Simulation summary

Calculations on orthorhombic tin(II) tungstate in Pnna, No. 52 with DFT-r2SCAN (remark: has imaginary modes; without LO-TO splitting) yield a highest Γ-point phonon frequency of 974 cm^-1. Measurements on SnWO4 (Pnna) find a highest zone-centre phonon of 778 cm⁻¹ (powder, micro-Raman spectroscopy). With DFT-r2SCAN, we obtain for praseodymium indate perovskite (remark: without LO-TO splitting) a highest Γ-point phonon frequency of 614 cm^-1. With DFT-PBEsol, we obtain for cubic LiNbRuPb in F4̄3m, No. 216 (remark: without LO-TO splitting) a highest Γ-point phonon frequency of 394 cm^-1. Calculations on RbInSe in Cmcm with DFT (LDA) (remark: without LO-TO splitting) yield a highest Γ-point phonon frequency of 192 cm^-1. With DFT-r2SCAN, we obtain for HfIrCo4 in F-43m (remark: without LO-TO splitting) a highest Γ-point phonon frequency of 301 cm^-1. Calculations on orthorhombic Ta₇Mo in Cmmm, No. 65 (-1.6% biaxial strain in the (010) plane) with EAM (force field) (remark: without LO-TO splitting) yield a highest Γ-point phonon frequency of 192 cm^-1. Calculations on cubic VRuIrGa in F4̄3m, No. 216 (at 1.5 GPa) with DFT-r2SCAN (remark: without LO-TO splitting) yield a highest Γ-point phonon frequency of 241 cm^-1. Calculations on tetragonal MoCuAl₄ in P4/mmm, No. 123 with EAM (force field) (remark: doubtful: it relaxed to a cell whose proportions differ from the given one's by over 8%; without LO-TO splitting) yield a highest Γ-point phonon frequency of 273 cm^-1. Calculations on orthorhombic Y₃AsO₇ in Cmcm, No. 63 with DFT-r2SCAN (remark: has imaginary modes; without LO-TO splitting) yield a highest Γ-point phonon frequency of 751 cm^-1. With r2SCAN+D3(BJ), we obtain for rhombohedral HfSTe in R3̄m, No. 166 (remark: without LO-TO splitting) a highest Γ-point phonon frequency of 297 cm^-1. Calculations on KCuPO4 in Cmce with DFT-r2SCAN (remark: without LO-TO splitting) yield a highest Γ-point phonon frequency of 1203 cm^-1. Calculations on tetragonal Hg₃SeTe₂ in I4̄m2, No. 119 with Stillinger-Weber (force field) (remark: without LO-TO splitting) yield a highest Γ-point phonon frequency of 203 cm^-1.